Calculated properties

We ran r²SCAN with spin–orbit coupling on p-type carriers in tetragonal LaOF in No. 129 and found that its largest ratio of power factor to scattering time at 300 K is 35 ×10¹⁰ W/(m K² s), its largest ratio of power factor to scattering time at 600 K is 53 ×10¹⁰ W/(m K² s) and its largest ratio of power factor to scattering time at 900 K is 57 ×10¹⁰ W/(m K² s).
We ran HSE06 with spin–orbit coupling on Ca3InP3 in No. 62 and found that its intrinsic Seebeck coefficient along the a axis at 900 K is -424 μV K⁻¹, its Seebeck coefficient along b at zero doping and T = 900 K is -597 μV K⁻¹ and its intrinsic Seebeck coefficient along the c axis at 900 K is 586 μV K⁻¹.
We ran DFT (r2SCAN) on Sc5Rh6Cu in No. 71 and found that its DOS at E_F is 0.30 per eV per atom.
We ran r²SCAN+rVV10 on TlCdBr2Cl in No. 123 and found that its occupied Br 4p band center relative to the valence band maximum is -1.32 eV, its n(Cl 3p) per atom summed over filled states is 5.7 and its occupied Cl 3p band center relative to the valence band maximum is -1.73 eV.
We ran DFT (r2SCAN) on KGa(SO4)2 in No. 12 and found that its phonon free energy at 50 K is 92 meV atom⁻¹, its phonon free energy at 100 K is 90 meV atom⁻¹, its phonon free energy at 200 K is 80 meV atom⁻¹, its phonon free energy at 298 K is 65 meV atom⁻¹, its phonon free energy at 600 K is -15 meV atom⁻¹ and its phonon free energy at 1000 K is -171 meV atom⁻¹.
When ordered MgS0.25Se0.5Te0.25 in No. 21 (under uniaxial strain of -0.8% in the [001] direction) is calculated with hybrid DFT (HSE06), the calculated energy gap is 3.19 eV.
We ran r²SCAN+rVV10 on MgI2(0001) [P-3m1]/CdSe(10-10) [P63mc] and found that its work of separation is 0.218 J m⁻², its shortest nearest-neighbor distance across the interface is 3.64 Å and its interface dipole Δ is -0.528 eV.
When KNaTeCl6 in No. 149 is calculated with r²SCAN+rVV10, the ΔH_f is -1.43 eV atom⁻¹.
We ran r²SCAN+rVV10 on ordered La3SiTe1.5S0.5 in No. 12 and found that its volume per atom is 31.3 Å³/atom.
When Ti3NiTe6 in R-3 is calculated with DFT-PBEsol, the softest optical mode frequency at q = 0 (negative if unstable) is 92.49 cm⁻¹.
When SrMg2 in No. 74 is calculated with DFT (r2SCAN), the ΔH_f is -0.04 eV atom⁻¹. When SrMg2 (P63/mmc) is measured, the formation enthalpy is -21.4 kJ/mol.
We ran HSE06 with spin–orbit coupling on electrons in ScIn(BO3)2 in R-3 and found that its largest ratio of power factor to scattering time at 300 K is 4.9 ×10¹⁰ W/(m K² s), its largest ratio of power factor to scattering time at 600 K is 17 ×10¹⁰ W/(m K² s) and its largest ratio of power factor to scattering time at 900 K is 29 ×10¹⁰ W/(m K² s).
When the (010) surface plane of Ti2V2C3 in No. 12 (film thickness 4.5 Å) is calculated with DFT (r2SCAN), the calculated energy gap is 0.00 eV.
We ran DFT (r2SCAN) on ordered BaHf0.5Zr0.5O3 in No. 225 (T = 300 K) and found that its phonon frequency at 50% of cumulative κ_lat (grain size 100 nm) is 127 cm⁻¹ and its phonon frequency at 90% of cumulative κ_lat (grain size 100 nm) is 298 cm⁻¹.
We ran DFT (r2SCAN) on La4RuPt in No. 15 (remark: metallic, and in good metals electrons carry most of the heat) and found that its K/μ is 2.48, its longitudinal speed of sound is 2.43 km/s, its sound velocity v_T (shear mode) is 1.25 km/s, its average speed of sound is 1.40 km/s, its θ_D is 131 K and its amorphous limit of the lattice thermal conductivity is 0.27 W m⁻¹ K⁻¹.
When K3V(O2)4 in I-42m is calculated with DFT (r2SCAN), the energy above the convex hull is 159 meV atom⁻¹, the cohesive energy is 3.93 eV atom⁻¹ and the ρ is 2.88 g cm⁻³.
We ran DFT (r2SCAN) on Pd4ZnAl in No. 62 and found that its Pd-4d N(E_F) per eV per Pd atom is 0.26, its Zn-3d N(E_F) per eV per Zn atom is 0.009 and its Al-3p N(E_F) per eV per Al atom is 0.32.
We ran DFT (r2SCAN) on a randomly mixed alloy of (Y0.25Sc0.75)2Si2O7 in No. 12 and found that its E_mix is 5.6 meV atom⁻¹, its ΔH_mix/[x(1 − x)] is 0.164 eV per shared site, its ρ is 3.57 g cm⁻³ and its excess volume relative to Vegard's law is -0.3 %.
When full-Heusler MnCo2Sn is calculated with DFT-PBEsol, the volume per atom is 12.9 Å³/atom. Experimentally, MnCo2Sn (Fm-3m) has a volume of 13.57 Å³/atom (diffraction).
We ran rev-vdW-DF2 on Sb3SeS2 in No. 1 and found that its ρ is 5.162 g cm⁻³, its average nearest-neighbour interatomic distance is 2.592 Å, its cell parameter a is 5.617 Å, its cell parameter along the b axis is 7.501 Å, its cell length c is 8.716 Å and its Se–neighbour distance averaged over the 2 closest atoms is 2.713 Å.
When Bi2SbS4 in Imma (-2% uniaxial strain along [100]) is calculated with DFT (r2SCAN), the maximum first-shell Bi–neighbour separation r_max is 2.891 Å.
We ran r²SCAN+rVV10 on CeBrCl3 in No. 12 and found that its electron effective mass at 3° from the c axis is 39 m_0 and its electron effective mass at 3° from the normal to the bc plane is 48 m_0.
We ran DFT (r2SCAN) on Y2IrPtAl4 in No. 38 and found that its ε_2 at 3 eV excluding the intraband (Drude) term is 12 and its ε_2 at 5 eV excluding the intraband (Drude) term is 8.7.
We ran Boltzmann equation in PET-MAD, on a structure that the potential relaxed and DFT didn't on ordered Mg0.5Zn0.5Se in No. 115 (temperature: 300) and found that its average lattice thermal conductivity at 300 K from the Boltzmann transport equation with a machine-learned potential is 13.63 W m⁻¹ K⁻¹, its κ_L along the highest-κ_L direction (BTE, MLIP, 300 K) is 15.18 W m⁻¹ K⁻¹, its MLIP-BTE phonon thermal conductivity at 300 K, minimised over all directions is 10.54 W m⁻¹ K⁻¹, its ratio of κ_L along the most conductive direction to that along the least conductive at 300 K (Boltzmann transport, ML interatomic potential) is 1.44, its κ_L,avg (300 K, isotopically pure, BTE, MLIP) is 14.52 W m⁻¹ K⁻¹ and its mean frequency-normalised phonon linewidth at 300 K from MLIP-based Boltzmann transport is 0.74 %.
When Th3ZrC4 in No. 166 is calculated with hybrid DFT (HSE06), the magnetic moment per atom is 0.00 Bohr magnetons per atom.
When Al2Se3 in No. 9 is calculated with r²SCAN and r²SCAN+rVV10, the n for E ∥ (θ = 59° from z, φ = 0° from x) is 2.334, the refractive index for polarisation parallel to the b-axis is 2.335 and the n for E ∥ (θ = 31° from z, φ = 180° from x) is 2.367.
We ran DFT (r2SCAN) on Hf6CuP2 in P-62m and found that its average QTAIM atomic volume of Hf is 16.6 Å^3, its average QTAIM atomic volume of Cu is 18.5 Å^3 and its average QTAIM atomic volume of P is 22.6 Å^3.
We ran r²SCAN with HSE06 band edges on a Zr-site vacancy in ZrCoBi in No. 216 (remark: further charges may be stable) and found that its unpaired electron number in the q = 0 state is 2, its unpaired electron number in the q = -1 state is 3, its unpaired electron number in the q = -3 state is 1 and its unpaired electron number in the q = -4 state is 0.00.
We ran DFT (r2SCAN) on HoIrIn in No. 189 and found that its volume per atom is 20.9 Å³/atom.
We ran DFT (r2SCAN) on TaP in No. 187 (remark: metallic, and in good metals electrons carry most of the heat) and found that its K/μ is 1.60, its longitudinal speed of sound is 5.90 km/s, its sound velocity v_T (shear mode) is 3.45 km/s, its average speed of sound is 3.82 km/s, its θ_D is 454 K and its amorphous limit of the lattice thermal conductivity is 1.1 W m⁻¹ K⁻¹.
When VRh3 in No. 221 (uniaxial ε_[001] = +2.4%, ε_⊥ = 0) is calculated with hybrid DFT (HSE06), the calculated energy gap is 0.00 eV.
When KMo3O6(PO4)2 in P21/m is calculated with r²SCAN+U, the n(O 2p) per atom summed over filled states is 4.8 and the occupied O 2p band center relative to the valence band maximum is -3.66 eV.